r²SCAN with HSE06 band edges gives a S vacancy defect (Vac_S) in wurtzite-stannite HgCu2GeS4 in Pmn21, No. 31 (on the 2a site, fractional coordinates 0, 0.34, 0.09) a zero-phonon line for hole capture in charge state -1 of 1.01 eV, an E_rel (h⁺ capture at q = -1) of 0.09 eV, a luminescence band maximum for radiative capture of a hole by the defect with charge -1 of 0.92 eV and a PL band width W(300 K) for hole capture by the -1 state of 0.16 eV.

DFT-PBEsol gives In4P2AsSb in P3m1, No. 156 a computed VBM–CBM gap of 0.00 eV.

DFT-HSE06 gives CaKPSe4 in P21/m, No. 11 a computed VBM–CBM gap of 2.46 eV.

DFT-r2SCAN gives Al4ZnPd3Ca2 in P-4m2, No. 115 a ratio of absorption cross-section to particle volume for a small sphere suspended in water at wavelengths of 400 to 700 nm of 32 μm²/μm³ and a ratio of absorption cross-section to particle volume for a small sphere suspended in water at wavelengths of 700 to 1350 nm of 2.9 μm²/μm³.

DFT-r2SCAN gives Cr3B4 in Immm (-2.4% uniaxial strain along [001], other dimensions held) a mean nearest-neighbour distance of 1.896 angstrom, a shortest Cr–X distance (X in the first shell) of 2.097 angstrom and a longest Cr–neighbour distance in the first coordination sphere of 2.295 angstrom.

DFT-HSE06 gives PuLi2AsN in I4/mcm, No. 140 a computed E_g (direct) of 0.77 eV.

DFT-r2SCAN gives BeKP3O9 in P212121, No. 19 a V/N of 13.8 Å³ per atom. Experiment gives BeKP3O9 (P212121) a volume of 13.77 Å³/atom (diffraction).

DFT-r2SCAN predicts that Mn2YGeN in Cmcm, No. 63 has an absolute value of eQV_zz/h at the nitrogen nucleus of 0.981 MHz and a highest nuclear quadrupole resonance frequency of nitrogen of 0.806 MHz.